First-principles data

Q: What does AFQMC on the volume (with the RPA's size correction) give for Rb₂CaCl₄ in I4/mmm, tetragonal?
A: The bulk modulus K calculated with AFQMC is 20.8 GPa, the AFQMC atomic volume is 32.83 Å³ per atom and the relative AFQMC correction to the equilibrium volume is 0.6 %.

Q: What does AFQMC on the volume (with the RPA's size correction) give for Mg2GeO4 in Fd-3m?
A: The bulk modulus K calculated with AFQMC is 180.4 GPa, the AFQMC atomic volume is 10.04 Å³ per atom and the relative AFQMC correction to the equilibrium volume is 0.2 %.
Experiment gives it a bulk modulus of 179 GPa (spinel, single crystal, 298 K, adiabatic) and a volume of 10.01 Å³/atom (diffraction).